Experimental results

TlS (I4/mcm, Z = 8) by measurement -> cell volume 409.9 Å³
Sn2Pt (Fm-3m, Z = 4, polycrystal, Guinier powder XRD) by measurement -> cell volume 266.1 Å³
Nd (bcc, Im-3m, 2 atoms per cell, 1123 K, X-ray diffraction) by measurement -> cell volume 69.93 Å³
CoTiO3 (ilmenite type, R-3, hexagonal axes, Z = 6, 298 K, X-ray diffraction) by measurement -> cell volume 309.3 Å³
CaLu2O4 (Pnma, Z = 4, diffraction) by measurement -> cell volume 372.1 Å³
LaC2 (I4/mmm, Z = 2, powder diffraction) by measurement -> cell volume 101.8 Å³
YRh5 (P6/mmm, Z = 1) by measurement -> cell volume 98.29 Å³
Ta6Co16Ge7 (Mg6Cu16Si7 type, Fm-3m, 116 atoms per cell) by measurement -> cell volume 1489 Å³
NiSi2P3 (Imm2, 12 atoms per cell, X-ray diffraction) by measurement -> cell volume 205.9 Å³
V2O3 (corundum, R-3c, hexagonal axes, Z = 6, single crystal, metallic phase) by measurement -> cell volume 297.3 Å³
ZrS (NaCl type, Fm-3m, Z = 4, at 1:1 composition, vacancies on both sublattices) by measurement -> cell volume 143.9 Å³
Ca2CdAs2 (Cmc21, 20 atoms per cell, 296 K, diffraction) by measurement -> cell volume 508.8 Å³
HoSe (Fm-3m, Z = 4) by measurement -> cell volume 181.9 Å³
NiCr2O4 (Fd-3m, Z = 8) by measurement -> cell volume 577.6 Å³
KH2AsO4 (tetragonal, I-42d, 32 atoms per cell, 291 K) by measurement -> cell volume 416.6 Å³
CdF2 (Fm-3m, Z = 4, before shock compression) by measurement -> cell volume 156.1 Å³
C9H6O3W (P21/m, Z = 2, 208 K, diffraction) by measurement -> cell volume 446.9 Å³
Tl4CdI6 (P4/mnc, 22 atoms per cell, 293 K, diffraction) by measurement -> cell volume 818.1 Å³
CuAgS (Cmc21, 12 atoms per cell, 295 K, synchrotron powder diffraction) by measurement -> cell volume 214.7 Å³
ThSn3 (L1_2, Pm-3m, 4 atoms per cell) by measurement -> cell volume 105.1 Å³
CsGeBr3 (R3m, hexagonal axes, Z = 3, powder X-ray diffraction) by measurement -> cell volume 540.3 Å³
K2FeCuC6N6 (Fm-3m, 64 atoms per cell, diffraction) by measurement -> cell volume 997 Å³
CaTiO3 (orthorhombic perovskite, Pnma, Z = 4, powder, X-ray diffraction) by measurement -> cell volume 223.8 Å³
MgS (Fm-3m, Z = 4, diffraction) by measurement -> cell volume 140.9 Å³
EuPdGa3 (Cmcm, 20 atoms per cell, single crystal, single-crystal X-ray diffraction) by measurement -> cell volume 394.9 Å³
K3Ir2O6 (R-3, hexagonal axes, Z = 6, 290 K, diffraction) by measurement -> cell volume 1069 Å³
ZrNiSn (F-43m, Z = 4, neutron powder diffraction) by measurement -> cell volume 228 Å³
Tm5Co4Ge10 (Sc5Co4Si10 type, P4/mbm, Z = 2) by measurement -> cell volume 659.4 Å³
Ni3Al (Pm-3m, Z = 1, 295 K) by measurement -> cell volume 45.25 Å³
ZrInCu2 (Fm-3m, Z = 4) by measurement -> cell volume 254.6 Å³
CaC2 (I4/mmm, Z = 2) by measurement -> cell volume 96.54 Å³
Ba2YBiO6 (Fm-3m, 40 atoms per cell, diffraction) by measurement -> cell volume 629 Å³